Crystal	Space group	System	Theory	Result	experiment
HoTiSi	P4/nmm	-	r2SCAN meta-GGA	energy above the convex hull 0.0 meV atom⁻¹; electronic DOS g(E<sub>F</sub>) 0.41 per eV per atom; unrenormalized Sommerfeld coefficient γ<sub>0</sub> 2.88 mJ/(mol K²); theoretical density 6.57 g cm⁻³; total moment (4f moments not included) 0.48 μB per formula unit	-
Ca<sub>3</sub>CoIrO<sub>6</sub>	#15	-	r2SCAN+U	heat capacity at constant volume (50 K) 33 J/(mol K); heat capacity at constant volume (100 K) 102 J/(mol K); heat capacity at constant volume (200 K) 186 J/(mol K); heat capacity at constant volume (298 K) 224 J/(mol K); heat capacity at constant volume (600 K) 260 J/(mol K); heat capacity at constant volume (1000 K) 268 J/(mol K)	-
NaCl-type ScS	-	-	r2SCAN with the coupling to phonons	linear specific heat coefficient at the r2SCAN level 4.56 mJ/(mol K²)	Sommerfeld coefficient 5.16 mJ/(mol K²) (below 9 K, from the specific heat, on a polycrystal)
Ba<sub>3</sub>ZnRu<sub>2</sub>O<sub>9</sub>	#164	-	r2SCAN meta-GGA	heat capacity at constant volume (50 K) 57 J/(mol K); heat capacity at constant volume (100 K) 147 J/(mol K); heat capacity at constant volume (200 K) 258 J/(mol K); heat capacity at constant volume (298 K) 308 J/(mol K); heat capacity at constant volume (600 K) 354 J/(mol K); heat capacity at constant volume (1000 K) 366 J/(mol K)	-
MnRh<sub>2</sub>IrS<sub>8</sub>	#10	-	r2SCAN meta-GGA	energy above the convex hull 128 meV atom⁻¹; energy of cohesion 4.23 eV atom⁻¹; electronic DOS g(E<sub>F</sub>) 0.51 per eV per atom; unrenormalized Sommerfeld coefficient γ<sub>0</sub> 14.3 mJ/(mol K²); theoretical density 6.26 g cm⁻³; energy of formation including the spin-orbit interaction -0.487 eV atom⁻¹	-
Ni<sub>3</sub>P<sub>2</sub>	#12	-	r2SCAN, quasi-harmonic to first order, at constant pressure, with the electrons' part, if any	C<sub>P</sub> (r²SCAN, T = 300 K) 116.0 J/(mol K)	-
Hf2FeCoIr2Al2	P-4m2	-	r2SCAN meta-GGA	energy above the convex hull 30 meV atom⁻¹; energy of cohesion 6.23 eV atom⁻¹; electronic DOS g(E<sub>F</sub>) 0.13 per eV per atom; unrenormalized Sommerfeld coefficient γ<sub>0</sub> 2.48 mJ/(mol K²); theoretical density 12.88 g cm⁻³; energy of formation including the spin-orbit interaction -0.791 eV atom⁻¹	-
TiNb2MoO6	R3	on the lattice of TiV2MoO6	PBEsol+DMFT	γ 34.13 mJ/(mol K²)	-